Calculated properties

HgZnS$_2$ (P3m1) / PET-MAD-S 1.6 (machine-learned potential) / incompressibility: 63 GPa
Ca2Si (Fm-3m) / SevenNet-l3i5 (machine-learned potential) / incompressibility: 35 GPa
Fe$_3$Ni$_3$Ge$_2$ (R3m) / r2SCAN meta-GGA / incompressibility: 187 GPa
EuIn$_2$ (P6$_3$/mmc) / r2SCAN meta-GGA / incompressibility: 44 GPa
rock-salt YSe (Fm$\bar{3}$m) / DFT-LDA / incompressibility: 94 GPa; vs measured: bulk modulus = 82 GPa (powder, high-pressure energy-dispersive XRD)
YAg (Pm-3m) / PET-OMAD-S (machine-learned potential) / incompressibility: 68 GPa; vs measured: bulk modulus = 70.1 GPa (single crystal, from measured single-crystal elastic constants)
BaGaGeH (P3m1) / DFT (PBEsol) / incompressibility: 50 GPa
TiRuNiAl (P4mm) / DFT (PBEsol) / incompressibility: 200 GPa
PaAsTe (I4/mmm) / r²SCAN+rVV10 / incompressibility: 84 GPa
fluorite-type CoSi2 (Fm-3m) / DFT (PBEsol) / incompressibility: 196 GPa; vs measured: CoSi2 (Fm-3m): bulk modulus = 158 GPa (298 K, 660 A film on Si(100), from fitted C11 and C12, Brillouin scattering)
Zr$_2$RuCd (P4/mmm) / r2SCAN meta-GGA / incompressibility: 130 GPa
rock-salt ZrC (Fm$\bar{3}$m), at 12 GPa / DFT (PBEsol) / incompressibility: 283 GPa; vs measured: ZrC (cubic, Fm-3m) at ambient pressure: bulk modulus = 223 GPa (293 K, polycrystal average from single-crystal data)
TiMoGe$_2$ (P4mm) / PET-MAD-S 1.6 (machine-learned potential) / incompressibility: 144 GPa
HfGeO4 (Cmmm) / PET-OMat-S (machine-learned potential) / incompressibility: 206 GPa; vs measured: HfGeO4 (I41/a): bulk modulus = 242 GPa
orthorhombic SiS2 (Ibam) / PBE+D3(BJ) / incompressibility: 17 GPa
HfZr$_3$N$_4$ (Pm$\bar{3}$m) / PET-OMAD-S (machine-learned potential) / incompressibility: 249 GPa
rock-salt SrO (Fm-3m) / DFT (PBEsol) / incompressibility: 94 GPa; vs measured: bulk modulus = 91.2 GPa (adiabatic)
B1 RbCl / DFT (PBEsol) / incompressibility: 17 GPa; vs measured: bulk modulus = 15.6 GPa (ultrasonic)
half-Heusler LiInGe / DFT (PBEsol) / incompressibility: 48 GPa
In$_2$TeS (R3m) / r²SCAN+rVV10 / incompressibility: 23 GPa
WTaGe$_2$Si$_2$ (P4mm) / DFT (PBEsol) / incompressibility: 194 GPa
Dy$_2$PtAu$_3$In$_2$ (P$\bar{4}$m2) / DFT (PBE) / incompressibility: 98 GPa
rock-salt KH / PET-OMAD-S (machine-learned potential) / incompressibility: 14 GPa; vs measured: bulk modulus = 15.6 GPa (powder, high-pressure X-ray diffraction)
Ti$_2$CO (R$\bar{3}$m) / DFT (PBEsol) / incompressibility: 242 GPa
Ca$_3$Ga$_2$N$_4$ (C2/c) / r2SCAN meta-GGA / incompressibility: 117 GPa
RbKPt (P4/nmm) / r²SCAN+rVV10 / incompressibility: 18 GPa
Al3Ag (P4/mmm), on the lattice of Ru3Ag / DFT (PBEsol) / incompressibility: 169 GPa
B2NP (I-42d), +1% biaxial strain in the (110) plane / DFT (PBEsol) / incompressibility: 227 GPa
LaNi$_4$Si (Cmmm) / r2SCAN meta-GGA / incompressibility: 148 GPa
Cs$_3$AuPb$_4$ (Pmmn) / r²SCAN+rVV10 / incompressibility: 15 GPa
Si (P2$_1$/m) / r2SCAN meta-GGA / incompressibility: 89 GPa; vs measured: Si (diamond, Fd-3m): bulk modulus = 99 GPa
C15 Au$_2$Na / DFT (PBEsol) / incompressibility: 88 GPa